Computed values

Q: What does r2SCAN+U fit to orders, Monte Carlo give for MnSeO₃ (space group Pnma, orthorhombic)?
A: The Néel temperature from energy mapping is 39 K.
In the lab, it shows a Néel temperature of 53.5 K (distorted perovskite, neutron powder diffraction).

Task: estimate the r2SCAN+U fit to orders, Monte Carlo result for Li₃NiMn₂F₁₂ (space group I4₁md, tetragonal) (transition: Néel).
Answer: Néel temperature from energy mapping 30 K

Q: What does r2SCAN+U fit to orders, Monte Carlo give for MnCl₂ (space group P4₂/mnm, tetragonal) (transition: Néel)?
A: The Néel temperature from energy mapping is 93 K.
Measurements on MnCl2 (R-3m) find a Néel temperature of 2 K (approximate, susceptibility anomaly, magnetic susceptibility).

Task: estimate the r2SCAN+U fit to orders, Monte Carlo result for Fe2O(PO4) (space group I41md) (transition: Néel).
Answer: Néel temperature from energy mapping 258 K
Experimentally, Fe2O(PO4) (Pnma) has a Néel temperature of 250 K.

Task: estimate the r2SCAN+rVV10 fit to orders, Monte Carlo result for ordered Cs₀.₅Li₀.₅MnAs (space group P4mm, tetragonal) (transition: Néel).
Answer: Néel temperature from energy mapping 398 K

Task: estimate the r2SCAN+rVV10 fit to orders, Monte Carlo result for Co₂PtS₃ (space group P4₂/mmc, tetragonal).
Answer: Néel temperature from energy mapping 312 K

Task: estimate the r2SCAN+rVV10 fit to orders, Monte Carlo result for NaMn₂AsTe (space group I4₁md, tetragonal) (transition: Néel).
Answer: Néel temperature from energy mapping 487 K

Q: What does r2SCAN+U+rVV10 fit to orders, Monte Carlo give for Co2CrCl6 (space group Pnnm) (transition: Néel)?
A: The Néel temperature from energy mapping is 121 K.

Q: What does r2SCAN+U+rVV10 fit to orders, Monte Carlo give for Ba2MnTeO6 (space group Fm-3m) (transition: Néel)?
A: The Néel temperature from energy mapping is 28 K.
In experiments on it, the Néel temperature is 20 K.

Q: What does r2SCAN+U fit to orders, Monte Carlo give for CoI₆ (space group P4₂/n, tetragonal) (transition: Néel)?
A: The Néel temperature from energy mapping is 1 K.

Q: What does r2SCAN+U fit to orders, Monte Carlo give for lanthanum orthoferrite (LaFeO₃) (transition: Néel)?
A: The Néel temperature from energy mapping is 613 K.
Measurements on it find a Néel temperature of 740 K (bulk).

Task: estimate the r2SCAN+U fit to orders, Monte Carlo result for CoF3 (space group Cmmm) (transition: Néel).
Answer: Néel temperature from energy mapping 620 K
As measured, CoF3 (rhombohedral) has a Néel temperature of 460 K (G-type).

Q: What does r2SCAN+rVV10 fit to orders, Monte Carlo give for Ca3Fe2O5Br2 (space group I4/mmm) (transition: Néel)?
A: The Néel temperature from energy mapping is 714 K.

Task: estimate the r2SCAN+U fit to orders, Monte Carlo result for perovskite KCoF₃ (space group Pm3̄m, cubic).
Answer: Néel temperature from energy mapping 137 K
In experiments on it, the Néel temperature is 114 K (cubic perovskite).

Q: What does r2SCAN+rVV10 fit to orders, Monte Carlo give for CoFeO(PO₄) (space group C2/c, monoclinic) (transition: Néel)?
A: The Néel temperature from energy mapping is 384 K.

Q: What does r2SCAN+U+rVV10 fit to orders, Monte Carlo give for TiVBr₂Cl₂ (space group P2/c, monoclinic) (transition: Néel)?
A: The Néel temperature from energy mapping is 167 K.

Task: estimate the r2SCAN+U fit to orders, Monte Carlo result for Cr₂OCl₂ (space group C2/m, monoclinic).
Answer: Néel temperature from energy mapping 174 K

Q: What does r2SCAN+U fit to orders, Monte Carlo give for KFeF₄ (space group Cmcm, orthorhombic)?
A: The Néel temperature from energy mapping is 152 K.
Measurements on it find a Néel temperature of 137 K.